According to PET-MAD-S 1.6 (machine-learned potential), In4AgAl3 in P4/mmm has a bulk modulus of 56 GPa.
According to r2SCAN meta-GGA, Ti5Si2C3 MAX phase has a mean Bader basin volume (Ti) of 8.8 Å³, a mean Bader basin volume (Si) of 20.8 Å³ and a mean Bader basin volume (C) of 12.7 Å³.
At the r2SCAN meta-GGA level, ScRbHBP2O9 in P-1 shows a highest polar longitudinal frequency of 3712 cm-1.
At the r2SCAN meta-GGA level, GaCuMgCa in C2/m shows an elastic constant (C11) of 71.5 GPa, an elastic constant (C12) of 30.5 GPa, an elastic constant (C13) of 47.8 GPa, an elastic constant (C22) of 98.2 GPa, an elastic constant (C23) of 23.0 GPa and an elastic constant (C33) of 72.6 GPa.
According to r2SCAN meta-GGA, Al2Au2Th in P4/nmm has a shear modulus of 55 GPa and a Young's modulus of 144 GPa.
According to r²SCAN+rVV10 shifted to the HSE06 gap, In3AsSe6 in P-1 has a refractive index at 589 nm (at 43° from c) of 3.40, a refractive index at 589 nm (at 40° from a) of 3.72 and a refractive index at 589 nm (at 21° from b) of 4.05.
At the r²SCAN+rVV10 level, HgCs2P2S6 in R-3m shows a computed band gap with spin-orbit coupling of 0.00 eV.
At the PET-OMat-S+D3(BJ) (machine-learned potential) level, gallium phosphide (GaP) shows a volume of 20.2 Å³/atom. Measurements on it find a volume of 20.24 Å³/atom (diffraction).